First-principles data

We ran revTPSS on YNaTe₄O₁₀ [P4₂/nbc] and found that its lattice constant a is 9.031 Å and its lattice constant c is 13.406 Å. Experimentally, it has a = 8.934, c = 13.485 Å (298 K, diffraction).
When a P-on-N substitution (next to 5 Sc and 1 Ti) in scandium titanium nitride Sc₂TiN₃ [I4/mmm] (1/15 substitution) is calculated with r2SCAN meta-GGA, the lattice constant a is 3.164 Å, the lattice constant c is 13.34 Å, the mean distance from the doped site to its 6 nearest neighbours is 2.379 Å and the change in volume per atom is 4.385 %.
When Zr2Ti2MoC4 [Cm] is calculated with r2SCAN meta-GGA, the lattice constant a is 9.924 Å, the lattice constant b is 4.585 Å, the lattice constant c is 7.007 Å, the density is 6.206 g/cm³, the mean distance to the nearest neighbour is 2.122 Å and the β of the conventional cell is 134.9 °.
We ran HSE06 hybrid DFT on MgAsP [C222] and found that its lattice constant a is 11.02 Å, its lattice constant b is 11.02 Å, its lattice constant c is 4.484 Å, its density is 3.175 g/cm³, its mean distance to the nearest neighbour is 2.381 Å and its shortest distance from P to its first shell of neighbours is 2.203 Å.
When Sn₂S₃Se [P3m1] is calculated with r2SCAN+D3(BJ), the lattice constant a is 3.700 Å and the lattice constant c is 12.06 Å.
We ran r2SCAN meta-GGA on Ni substituting for Co in CoPtGeSi [Pmc21] (1 in 8) and found that its lattice constant a is 3.473 Å, its lattice constant b is 5.969 Å, its lattice constant c is 5.349 Å, its mean distance from the doped site to its 10 nearest neighbours is 2.562 Å and its change in volume per atom is 0.181 %.
When MgCa₂PAs [Cmc2₁] ((010) in-plane biaxial strain of +1.6%) is calculated with r2SCAN meta-GGA, the lattice constant a is 4.286 Å, the lattice constant b is 15.77 Å, the lattice constant c is 7.402 Å, the density is 2.792 g/cm³, the mean distance to the nearest neighbour is 2.720 Å and the shortest distance from Mg to its first shell of neighbours is 2.543 Å.
When orthophosphoric acid (H₃PO₄) [P2₁/c] is calculated with SCAN, the lattice constant a is 5.752 Å, the lattice constant b is 4.761 Å, the lattice constant c is 11.565 Å and the cell angle β is 95.59 degrees.
When rubidium iodate (RbIO₃) [R3m] is calculated with HSE06 hybrid DFT, the lattice constant a is 6.450 Å, the lattice constant c is 8.024 Å, the density is 4.487 g/cm³ and the mean distance to the nearest neighbour is 2.061 Å. Experimentally, RbIO3 (R3m) has a = 4.52 Å (perovskite, pseudocubic one-formula cell) and a density of 4.56 g/cm³.
We ran r2SCAN meta-GGA on intermetallic TaNbRu₄Ni₂ [I4/mmm] and found that its lattice constant a is 5.424 Å, its lattice constant c is 7.447 Å, its density is 12.06 g/cm³ and its mean distance to the nearest neighbour is 2.673 Å.
We ran r2SCAN meta-GGA on intermetallic Ba₂MgAu [P3m1] and found that its lattice constant a is 4.674 Å, its lattice constant c is 9.305 Å, its density is 4.678 g/cm³ and its mean distance to the nearest neighbour is 3.043 Å.
We ran r2SCAN+D3 on Cs2CO3 [P21/c] and found that its lattice constant a is 6.074 Å, its lattice constant b is 10.092 Å, its lattice constant c is 8.178 Å and its cell angle β is 97.52 degrees.